First-principles data

EuAgMo2O8 [I-4]
functional: r2SCAN
mean Bader basin volume (Ag): 16.5 Å³
mean Bader basin volume (Eu): 15.0 Å³
mean Bader basin volume (Mo): 9.8 Å³
mean Bader basin volume (O): 13.4 Å³

C8H7BaNO5 [P-1]
functional: r2SCAN+rVV10
volume: 10.0 Å³/atom
measured: volume 10.49 Å³/atom (295 K, diffraction)

TiPt3Ga [C2/c]
functional: r2SCAN
formation energy: -0.84 eV/atom

MgCd₂AsClI₂ [Pm, no. 6]
functional: LDA
formation energy: -0.85 eV/atom

TlScP₂S₆ [Fdd2, no. 43]
functional: r2SCAN+rVV10
band centre from the valence band top (filled shells, S 3p): -2.36 eV

ScZrSeS [R3m, no. 160]
functional: r2SCAN
electrons per atom (filled shells, Sc 3d): 2.0
band centre from the Fermi level (filled shells, Sc 3d): -3.53 eV
electrons per atom (filled shells, Zr 4d): 3.2
band centre from the Fermi level (filled shells, Zr 4d): -3.46 eV
electrons per atom (filled shells, Se 4p): 4.6
band centre from the Fermi level (filled shells, Se 4p): -5.16 eV

C₂₀H₁₂F₂N₄O₄ [C2/c, no. 15], (100)-plane biaxial strain: +1%
functional: rVV10
energy relative to the unstrained cell: 0.103 meV/atom
mean in-plane stress, positive in tension: 0.201 GPa

Al₂(HPO₃)₃ [P6₃/m, no. 176], (112̄2)-oriented surface, terminated by H over 2 O (out of PO₃), Al₂HPO₂ (out of Al₂HP₂O₂), O, P (out of Al₂HP₂O₂), PO (out of PO₃), H and 2 O, from the bulk band edges
functional: r2SCAN
surface ionization energy: 7.56 eV

SbO₂F [Cc, no. 9], O_F defect, μ_i fixed by the host's decomposition phases
functional: r2SCAN with HSE06 band edges
remark: further charges may be stable
formation energy with Fermi level at valence band top (charge 0): 1.52 eV
formation energy with Fermi level at valence band top (charge -1): 3.05 eV

Hf₂GaAl₃ [R3̄m, no. 166]
functional: PET-MAD-S 1.6 (machine-learned potential)
lowest optical phonon at the zone centre (negative if imaginary): 117.4 cm⁻¹

Cu₆Zn₃As₄S₁₂ [P1, no. 1], neutral V_S defect
functional: r2SCAN
change of the net moment by a vacancy: 0.00 μB

YCoIrGe₂ [I4̄m2, no. 119]
functional: r2SCAN
formation energy: -0.68 eV/atom

Sn₄SeS₃ [Pm, no. 6]
functional: HSE06+SOC
undoped Seebeck coefficient (600 K): -276 μV/K
undoped Seebeck coefficient (900 K): -198 μV/K

NbRuWTe₆ [P1̄, no. 2]
functional: r2SCAN+rVV10
formation energy: -0.34 eV/atom

Ba₃WO₆ [R3̄, no. 148]
functional: r2SCAN
bulk over shear modulus: 3.92
longitudinal sound speed: 4.35 km/s
transverse sound speed: 1.90 km/s
mean sound speed: 2.14 km/s
Debye temperature: 241 K
minimum lattice thermal conductivity: 0.65 W/(m K)

MnF₃ [P1̄, no. 2]
functional: r2SCAN+U
electron density of states mass: 1.3 m_e
effective density of conduction states at 300 K: 3.8e+19 per cm³
distance to the next conduction band of its spin: 0.01 eV
distance to the conduction bottom of the other spin: 2.76 eV
hole mass: 1.4 m_e
hole density of states mass: 1.8 m_e

Sc₁₁Mg₁₃ [Cmmm, no. 65]
functional: r2SCAN
plasma frequency: 2.84 eV
rms Fermi velocity: 3.02 ×10⁵ m/s
resistivity times mean free path: 20.4 ×10⁻¹⁶ Ω m²
lowest plasma frequency: 2.56 eV
highest plasma frequency: 3.16 eV
resistivity times mean free path along best axis: 17.0 ×10⁻¹⁶ Ω m²

CsNiCr₂O₈ [P1̄, no. 2]
functional: HSE06
calculated band gap: 1.94 eV

MoWO₆ [P3, no. 143], 2/2 SL
functional: PBEsol
formation energy: -2.03 eV/atom

SrLaMgTaO₆ [Pc, no. 7]
functional: r2SCAN
highest polar longitudinal frequency: 784 cm-1

L12 FePd₃, [110] axis strained uniaxially by -1.6%
functional: HISS
calculated band gap: 0.00 eV
measured: unstrained FePd3 (Pm-3m): band gap 0 eV (a metal, no gap)

Mg₂ZnGa₃ [Fmmm, no. 69]
functional: r2SCAN
field gradient Vzz (Zn): 6.65 ×10²¹ V/m²
field gradient's asymmetry (Zn): 0.00
quadrupole coupling size (Zn): 19.6 MHz
highest NQR line (Zn): 5.89 MHz

Sn2TiS3Se3 [P3m1], at 2 GPa
functional: evGW0@r2SCAN
calculated band gap: 1.24 eV

Li4Ca3Si2N6 [C2/m], at 300 K
functional: r2SCAN
lattice thermal conductivity (a): 4.6 W/(m K)
lattice thermal conductivity (b): 3.8 W/(m K)
lattice thermal conductivity (c): 4.6 W/(m K)